Simulation summary

DFT-LDA run on SnBr2 [Pnma] finished: calculated energy band gap = 2.25 eV [experiment: band gap = 3.4 eV (powder, 300 K, diffuse reflectance)]
r²SCAN run on W6MoCr [P4/mmm] finished: calculated energy band gap = 0.00 eV
HSE run on ReTe2 [P-6m2] finished: calculated energy band gap = 0.00 eV
HSE run on Pu7O12 [R-3] finished: calculated energy band gap = 0.50 eV
GGA-PBEsol run on AlHI [Immm], on the lattice of InHI finished: calculated energy band gap = 1.21 eV
MVS run on SiC [P3m1], +2.25% shear strain between [11-20] and [0001] finished: calculated energy band gap = 2.10 eV [experiment: unstrained SiC (phase not stated): band gap = 3.0 eV (300 K, hexagonal polytype, c = 15.117 A)]
r²SCAN+U+rVV10 run on TiV2O7 [Pa-3] finished: calculated energy band gap = 2.51 eV
LAK run on Ag2MnSeO6 [R3] finished: calculated energy band gap = 1.01 eV
HSE run on Rb3AuSe2 [R-3c] finished: calculated energy band gap = 2.98 eV
r²SCAN run on LuSi2TaO8 [I-4m2] finished: calculated energy band gap = 3.99 eV
GGA-PBEsol run on CsKNaLiTe2 [Pmm2] finished: calculated energy band gap = 2.04 eV
GW (G₀W₀@r²SCAN) run on ZnSiF6 [R-3] finished: calculated energy band gap = 11.34 eV
HSE run on CsCl-type PdLi [Pm-3m] finished: calculated energy band gap = 0.00 eV
HSE06+D3 run on Fe8O9(OH)6 [C2] finished: calculated energy band gap = 3.41 eV
r²SCAN run on Ba2Lu2Se5 [Cmc2_1] finished: calculated energy band gap = 2.00 eV
DD-RSH-CAM run on CsK3H4O4 [P1] finished: calculated energy band gap = 7.98 eV
HSE run on RbAlAs2O7 [P-1] finished: calculated energy band gap = 5.44 eV
GW (G₀W₀@HSE06) run on MgGa2HfN4 [I-42m] finished: calculated energy band gap = 3.96 eV
r²SCAN run on Ti2Cu3 [P4/nmm], +3.38% shear strain between [100] and [001] finished: calculated energy band gap = 0.00 eV
GGA-PBEsol run on claudetite (As2O3) finished: calculated energy band gap = 3.81 eV [experiment: band gap = 4.0 eV (monoclinic)]
HSE run on Ba2Ti11O24 [P1] finished: calculated energy band gap = 4.36 eV
HSE run on Tb7MnI12 [R-3] (remark: 4f levels left out) finished: calculated energy band gap = 0.70 eV
LDA (VWN) run on cotunnite HfO2 finished: calculated energy band gap = 3.32 eV [experiment: HfO2 (monoclinic, P21/c): band gap = 5.7 eV]
HSE run on ZrFe2GeC [Cmcm] finished: calculated energy band gap = 0.00 eV
r²SCAN+SOC run on CaGa3Al(1 0 0) [I4mm], 8.6 Å film finished: calculated energy band gap = 0.00 eV
HSE run on C8H7NO3 [Pc] finished: calculated energy band gap = 4.05 eV
HSE run on InP, (100) film, about 14 Å thick, with Sb for the outermost P finished: calculated energy band gap = 0.82 eV
HSE run on NH3 [P213] finished: calculated energy band gap = 6.25 eV
B3PW91 run on Be2Hg2ZnTe5 [I-4m2] finished: calculated energy band gap = 1.78 eV
r²SCAN+SOC run on YGaSiGe [P4/mmm] finished: calculated energy band gap = 0.00 eV
TM run on In2GaTe2S [P4mm], at 1 GPa finished: calculated energy band gap = 0.00 eV
WC run on Hf3Ti2In [Cmmm] finished: calculated energy band gap = 0.00 eV